{"formula": "fluorite-type platinum dialuminide", "xc": "SevenNet-l3i5 (machine-learned potential)", "volume [Å³/atom]": 17.5, "measured": "volume 17.20 Å³/atom (diffraction)"}
{"formula": "monoclinic Ba₂PdTeO₆", "sg": "C2/m", "xc": "r²SCAN", "volume [Å³/atom]": 15.0}
{"formula": "CaYPdAu", "sg": "Amm2", "xc": "r²SCAN", "volume [Å³/atom]": 23.5}
{"formula": "rhombohedral MnAsTe₂", "sg": "R3̄m", "case": "superlattice, 2/2 stacking", "xc": "PET-OMat-S (machine-learned potential)", "volume [Å³/atom]": 25.0}
{"formula": "Be4Si2O7(OH)2", "sg": "Cmc21", "xc": "revTPSS", "volume [Å³/atom]": 9.1, "measured": "volume 8.94 Å³/atom (diffraction)"}
{"formula": "orthorhombic NiPd₂", "sg": "Pnma", "xc": "r²SCAN", "volume [Å³/atom]": 13.8}
{"formula": "Hf2Se3", "sg": "P21/m", "xc": "PET-OMAD-S (machine-learned potential)", "volume [Å³/atom]": 21.9}
{"formula": "tetragonal CaNi₂GaSi", "sg": "I4mm", "xc": "GGA-PBEsol", "volume [Å³/atom]": 15.6}
{"formula": "monoclinic GaAl₄Sb₂N₃", "sg": "C2", "xc": "PET-OMAD-S (machine-learned potential)", "volume [Å³/atom]": 16.2}
{"formula": "cubic Lu₂Ni₂O₇", "sg": "Fd3̄m", "xc": "r²SCAN", "volume [Å³/atom]": 10.3}
{"formula": "triclinic C₁₉H₁₂N₂O₂S", "sg": "P1̄", "xc": "r²SCAN+rVV10", "volume [Å³/atom]": 9.9}
{"formula": "triclinic CuSe₂Br₆", "sg": "P1̄", "xc": "r²SCAN+rVV10", "volume [Å³/atom]": 29.2}
{"formula": "tetragonal RbPt₈Si₈", "sg": "P422", "xc": "r²SCAN", "volume [Å³/atom]": 18.9}
{"formula": "monoclinic NiCuAs₆", "sg": "C2/m", "xc": "r²SCAN", "volume [Å³/atom]": 18.9}
{"formula": "monoclinic Ga₄TeSe₃", "sg": "Cm", "case": "ε_[010] = +1.6%, uniaxial", "xc": "r²SCAN+D3(BJ)", "volume [Å³/atom]": 26.4}
{"formula": "triclinic C₆Cl₈O₄", "sg": "P1̄", "xc": "r²SCAN+rVV10", "volume [Å³/atom]": 18.3}
{"formula": "Al6O8(O2)", "sg": "C2/m", "xc": "r²SCAN+rVV10", "volume [Å³/atom]": 9.2}
{"formula": "RbSbH6", "sg": "Pmmm", "case": "at 2.5 GPa", "xc": "r²SCAN+D3(BJ)", "volume [Å³/atom]": 13.6}
{"formula": "trigonal Cr₄Zn₂CO", "sg": "P3̄m1", "xc": "r²SCAN", "remark": "not the ground state; doubtful", "volume [Å³/atom]": 10.7}
{"formula": "rhombohedral AlCu₃", "sg": "R3̄m", "xc": "r²SCAN", "volume [Å³/atom]": 12.1}
{"formula": "hexagonal LaYO₃ (lanthanum yttrium oxide)", "sg": "P6̄m2", "xc": "HSE", "volume [Å³/atom]": 20.5}
{"formula": "rhombohedral Ba₃Sc₄O₉", "sg": "R3̄", "case": "-1% equibiaxial strain in (0001)", "xc": "r²SCAN", "volume [Å³/atom]": 14.3}
{"formula": "orthorhombic Ba₂CuGeSi₂", "sg": "Imm2", "xc": "r²SCAN+rVV10", "volume [Å³/atom]": 25.3}
{"formula": "orthorhombic Ta₂Ni₅Pd₅", "sg": "Pmmm", "xc": "r²SCAN", "volume [Å³/atom]": 13.5}